Computed values

Crystal  Symmetry  Case  experimental value  Method  Volume [Å³ per atom]
ScInSb2Se6  R3m  -  -  r²SCAN+rVV10  26.1
zinc-blende ZnSe  F-43m  -  volume 22.55 Å³/atom (diffraction)  r2SCAN meta-GGA  22.7
defect stannite HgIn2Te4  -  -  HgIn2Te4 (I-4): volume 33.81 Å³/atom (diffraction)  vdW-DF3-opt2  35.1
Cs4TlBr5  No. 79  +0.5% biaxial strain in the (001) plane  -  DFT-LDA  40.4
SrFeO4  No. 88  -  -  r²SCAN+U  13.8
cubic Cs2AgBiBr6  -  -  -  revTPSS  36.6
ThCo2As2  No. 129  -  -  r2SCAN meta-GGA  16.2
HfPd  No. 129  +3% biaxial strain in the (110) plane  -  r2SCAN meta-GGA  18.9
AgVNO5  No. 5  no spin  -  r²SCAN+U+rVV10  12.3
HgCd2TeSe2  No. 36  -  -  r²SCAN+rVV10  30.5
Sc2FeAgC  No. 123  -  -  r2SCAN meta-GGA  15.7
In5Ga3As8  No. 6  -  -  r2SCAN meta-GGA  26.3
Ti2GaN  P63/mmc  -  -  r2SCAN meta-GGA  12.9
Pb3SnS4  No. 25  -  -  WC  25.7
Mg2Ag2Zn5Al  No. 127  -  -  r2SCAN meta-GGA  16.8
WVMoCr  No. 99  -  -  MACE-MPA-0 (machine-learned potential)  14.3
CsRbLiInH6  No. 156  -1.6% biaxial strain in the (0001) plane  -  r2SCAN meta-GGA  16.6
SrMg6Ga2  No. 123  -  -  DFT (PBEsol)  23.2
Ge2SbS3  No. 11  -  -  r²SCAN+rVV10  23.5
Cs2CN2  No. 71  -  -  r²SCAN+rVV10  27.4
Cs3KAu2P2  No. 6  -  -  optB88-vdW  34.0
Cu4Zn2Ge2S4TeSe3  No. 1  -  -  PET-OMAD-S (machine-learned potential)  20.2
TaAu2  P63/mmc  -  -  HSE06 hybrid DFT  17.5
Fr2CuAgTiS4  No. 21  +2% uniaxial strain along [010]  -  r2SCAN meta-GGA  27.8
Y3Ni7Cu2  R-3m  -  -  r2SCAN meta-GGA  14.3
WRu2Co  P4/mmm  -  -  r2SCAN meta-GGA  13.2
Ta2V3CN4  No. 156  -  -  r2SCAN meta-GGA  9.6
Hg2Cd2Se3Te  No. 6  -  -  DFT (PBEsol)  29.9
SrAuAs  No. 63  -  -  DFT (PBEsol)  25.2
Nb2SiO7  No. 4  no spin  -  r²SCAN+rVV10  13.2
palladosilicide (Pd2Si)  -  -0.75% uniaxial strain along [11-20]  unstrained Pd2Si (P-62m): volume 13.94 Å³/atom (diffraction)  DFT-LDA  13.5
Ti3Mn4Si4  Immm  -  -  r2SCAN meta-GGA  13.8